Simulation summary

| Formula | Space group | System | Theory | Remark | Result | experimental value |
|---|---|---|---|---|---|---|
| Bi2Si3O9 | P63/m | Sm on Bi's site, in the growth that favours it most | r2SCAN with HSE06 band edges | - | midgap formation energy 0.48 eV | - |
| Zr2MoCo | P4/mmm | - | r2SCAN | - | Zr–Co nearest-neighbor distance 2.82 Å; Zr–Mo nearest-neighbor distance 2.85 Å | - |
| NaCaUCl6 | P-31c | - | r2SCAN+U shifted to the HSE06 gap | - | static index of refraction (electronic only) 1.71; electronic part of the relative permittivity (ε_el) 2.92; refractive index n (λ = 589 nm) 1.75; zero-frequency electronic birefringence Δn(0) 0.036; optical anisotropy Δn (589 nm) 0.042; V-number 20 | - |
| MgAl2SiN4 | P21 | - | r2SCAN+rVV10 | - | κ_L along the highest-κ direction at 300 K (r2SCAN, BTE) 104.46 W/m-K | - |
| HoTl(111)/tetragonal GeO2(101) | - | - | r2SCAN+rVV10 | - | minimum interfacial distance 2.08 Å | - |
| Ba2Mn2OSe2F2 | I4/mmm | - | r2SCAN | - | size of the Mn NMR quadrupolar coupling C_Q 54.2 MHz; highest NQR transition frequency for Mn 16.2 MHz; electric field gradient V_zz at O -4.64 ×10²¹ V/m²; O-site field-gradient asymmetry parameter 0.00; size of the O NMR quadrupolar coupling C_Q 2.88 MHz; highest NQR transition frequency for O 0.863 MHz | - |
| ScTi2AuN | P4/mmm | - | r2SCAN | - | bulk resistivity times mean free path along the axis where the product is largest 49.9 ×10⁻¹⁶ Ω m² | - |
| Y3Ga5S12 | Ia-3d | - | r2SCAN | - | energy above the convex hull 44 meV per atom; cohesive energy 4.47 eV atom⁻¹; ρ 3.96 g/cm3 | - |
| AgScMo2O8 | P-3m1 | - | r2SCAN | - | Mo–O nearest-neighbor distance 1.71 Å; Sc–O nearest-neighbor distance 2.09 Å; Ag–O nearest-neighbor distance 2.54 Å | - |
| Pb2STe | R-3m | - | PBEsol | - | mean atomic volume 29.3 A^3/atom | - |
| TaNb3Pt2Si4 | Cm | - | HSE06 | - | theoretical energy gap 0.00 eV | - |
| SrFe3(PO4)3 | Imma | - | r2SCAN+U shifted to the HSE06 gap | - | theoretical absorption onset relative to the band gap 0.93 eV; E_onset (direct absorption, α = 10/μm) 2.79 eV; direct absorption coefficient at 589 nm 0.00 per μm; maximum theoretical PV efficiency for a 0.5-micrometer-thick absorber (direct absorption only) 10.2 % | - |
| Li2ZnSiO4 | Pmn21 | at 600 K | r2SCAN | - | lattice contribution to the thermal conductivity parallel to a 8.1 W/m-K; κ_L along b 4.7 W/m-K; lattice thermal conductivity κ_l in the c direction 7.3 W/m-K | - |
| Cs2MnBr4Cl2 | I4/mmm | - | HSE06 | - | theoretical smallest direct band-gap energy E_g,dir 1.22 eV | - |
| ScGe2 | Cmcm | - | r2SCAN | metallic, and in good metals electrons carry most of the heat | Wiedemann–Franz electronic thermal conductivity at 300 K 38 W/m-K; B/G 1.43; longitudinal wave velocity 5.38 km/s; S-wave velocity V_S 3.24 km/s; mean acoustic wave velocity 3.58 km/s; Debye temperature T_D 404 K; κ_ph,min 0.95 W/m-K | - |
| Mg2Ir5CuB2 | P4/mbm | - | r2SCAN | - | size of the Cu NMR quadrupolar coupling C_Q 6.76 MHz; highest NQR transition frequency for Cu 3.38 MHz; electric field gradient V_zz at B 0.49 ×10²¹ V/m²; size of the B NMR quadrupolar coupling C_Q 0.480 MHz; highest NQR transition frequency for B 0.240 MHz | - |
| Ba2MnGa2O6 | R-3m | - | PBEsol+DMFT | - | theoretical energy gap 0.85 eV | - |
| SrWF6 | R-3 | - | r2SCAN+U | - | electric field gradient V_zz at F 8.65 ×10²¹ V/m²; F-site field-gradient asymmetry parameter 0.32 | - |
| BiZnO2Cl | P21/m | - | r2SCAN+rVV10 shifted to the HSE06 gap | - | refractive index at 589 nm for light polarized at 26° to a 2.07; refractive index for 589 nm light polarised parallel to the b-axis 2.11; refractive index at 589 nm at 25° to the c axis 2.12 | - |
| TaNbO2N2 | C2/m | - | r2SCAN | - | effective mass of electrons 1.20 m₀ | - |
| zinc-blende AlAs | - | - | r2SCAN | - | largest squared coupling factor of the longitudinal thickness mode 0.0 %; d_33,max 0.7 pC/N; e_33,max 0.08 C/m²; maximum e31,f 0.07 C/m²; piezoelectric voltage coefficient g_33 along the direction of its maximum 7.67 mV m/N; highest thin-film figure of merit for energy harvesting (e31,f²/ε) 0.1 GPa | - |
| Ca2LaGaN | P4/mmm | - | PET-MAD-S 1.6 (machine-learned potential) | - | mean atomic volume 23.7 A^3/atom | - |
| Zr2TiS2Se4 | P-3m1 | - | optPBE-vdW | - | E_f -1.38 eV atom⁻¹ | - |
| α-AgGaO2 | - | external pressure of 2.5 GPa | M06-SX | - | theoretical lowest direct bandgap 4.003 eV | AgGaO2 (Pna21) at ambient pressure: band gap = 2.2 eV (powder) |